First-principles data

Within DFT (r2SCAN), HfMgPdPt in No. 216 is found to have a Drude plasma energy ħΩ_p of 5.93 eV, a Fermi velocity v$_F$ (rms) of 6.82 ×10⁵ m/s and a product of electrical resistivity ρ and carrier mean free path λ of 9.67 ×10⁻¹⁶ Ω m².
C$_5$Hf$_4$Nb in No. 87 was studied in DFT (r2SCAN), where its L* (CIELAB colour) equals 70, its CIELAB a* equals 0.00, its b* equals 2 and its CIELAB chroma equals 2.
Ac$_3$NbO$_7$ in No. 35 was studied in DFT (r2SCAN), where its net magnetic moment μ equals 0.00 μB per atom.
Sc4Pd2Zn5 in P2/m was studied in DFT (r2SCAN), where its average Bader charge of Sc equals 1.51 e, its average Bader charge of Pd equals -1.38 e and its average Bader charge of Zn equals -0.66 e.
Within DFT (r2SCAN), a neutral vacancy on the Au sublattice in Au$_5$Ca in No. 216 (Wyckoff position 4c at (0.25, 0.25, 0.25), Au-rich limit) is found to have an unrelaxed defect formation energy of 0.43 eV.
Within r2SCAN with HSE06's shift, amorphous Ti$_{22.4}$Y$_{8.4}$Mg$_{5.9}$O$_{63.3}$ (remark: a learned potential made the glass) is found to have a calculated Tauc-plot optical bandgap of 4.280 eV and an index of refraction (n) for 633 nm light of 2.171.
Within r2SCAN+rVV10, F-43m InP(100) on P4/nmm SnO(001) is found to have a shortest nearest-neighbor distance across the interface of 2.40 Å.
S$_7$Tb$_5$ in No. 12 was studied in DFT (r2SCAN), where its ε$_1$ at 633 nm equals 4.3 and its ε$_2$ at 633 nm equals 1.2.
BaHo2CuO5 in Pnma (at 300 K) was studied in DFT (r2SCAN), where its single-grain lattice thermal conductivity κ$_l$ (a axis, 100 nm grain) equals 2.9 W/(m·K), its b-axis lattice thermal conductivity of a single 100 nm grain equals 3.4 W/(m·K) and its intragrain lattice thermal conductivity along c for a grain size of 100 nm equals 2.5 W/(m·K).
Within DFT (r2SCAN), Zr2B in C2/m is found to have a bulk elastic modulus of 127 GPa.
Within DFT (r2SCAN), the (001) surface of Li8NbO6 in P-1 is found to have a surface energy γ of 0.47 J m⁻².
As substituting for Se in Mg6S5Se in C2/m (1 in 6) was studied in SCAN+rVV10 (remark: doubtful: it includes the strain energy of another functional's geometry), where its energy of substitution equals 3.08 eV.
Within optB88-vdW, Cs$_2$HgSe$_2$ in No. 55 is found to have an a-axis lattice constant of 8.281 Å, a b of 10.303 Å and a cell length c of 4.760 Å. As measured, it has a = 8.185, b = 10.33, c = 4.711 Å (single crystal, 100 K, single-crystal X-ray diffraction, on the paper's own axes).
BiCrNbO6 in Cmm2 was studied in r2SCAN+U shifted to the HSE06 gap, where its calculated onset–gap separation (E$_{onset}$ − E$_{gap}$) equals 0.71 eV, its E$_{onset}$ (direct absorption, α = 10/μm) equals 2.04 eV, its direct-transition absorption coefficient α(589 nm) equals 9.6 per μm and its theoretical maximum power conversion efficiency of a 0.5 μm thick solar cell from direct absorption equals 14.0 %.
Al$_3$MgPd$_4$Sr$_2$ in No. 115 was studied in DFT (r2SCAN) (remark: metallic, and in good metals electrons carry most of the heat), where its B/G ratio equals 3.27, its longitudinal acoustic velocity equals 4.40 km s⁻¹, its transverse elastic wave velocity v$_t$ equals 2.05 km s⁻¹, its average elastic wave velocity v$_m$ equals 2.31 km s⁻¹, its characteristic Debye temperature Θ equals 251 K and its minimal lattice thermal conductivity (k$_{min}$) equals 0.63 W/(m·K).
Within rVV10, S$_3$Se$_3$Ti$_2$Zr in No. 156 is found to have a ΔE$_f$ of -1.34 eV atom⁻¹.